DFT results

cubic Ni4GaSi7 in P-43m; DFT-r2SCAN; volume 13.2 Å³ per atom
CrVO4-type TiSiO4; DFT-r2SCAN; volume 10.9 Å³ per atom
Ca2HfO4 in I4/mmm, at 15 GPa; MACE-MPA-0+D3(BJ) (machine-learned potential); volume 12.9 Å³ per atom
tetragonal Ti2TaRh3 in P4/mmm; DFT-PBEsol; volume 14.7 Å³ per atom
tetragonal LaCuN in P42/mmc; DFT-PBEsol; volume 16.7 Å³ per atom
rhombohedral Cd2Zn2S3Te in R3m; HISS+SOC; volume 24.3 Å³ per atom
ScIr2Ga2 in P4/mbm; DFT-r2SCAN; volume 15.4 Å³ per atom
tetragonal MgHfWO6 in P42nm; DFT-r2SCAN; volume 11.5 Å³ per atom
monoclinic Li2TiV2O6 in C2/m; r2SCAN+U; volume 10.0 Å³ per atom
cubic Y6ScSe8 in Fm-3m; r2SCAN+rVV10; volume 24.6 Å³ per atom
In2ScTi5Ag4 in I4/mmm; SevenNet-0 (machine-learned potential); volume 18.8 Å³ per atom
trigonal SnMo3Se2Te6 in P3m1; r2SCAN+rVV10; volume 25.8 Å³ per atom
triclinic Ba2GdGaS5 in P-1; r2SCAN+rVV10; volume 26.3 Å³ per atom
C5H12Cl2N4OZn in P-1; r2SCAN+rVV10; volume 10.2 Å³ per atom; vs lab value: volume 11.14 Å³/atom (100 K, diffraction)
monoclinic Sb2STe2 in Pm; r2SCAN+D3(BJ); volume 30.5 Å³ per atom
orthorhombic Y2RhCuGa4 in Amm2; DFT-r2SCAN; volume 17.8 Å³ per atom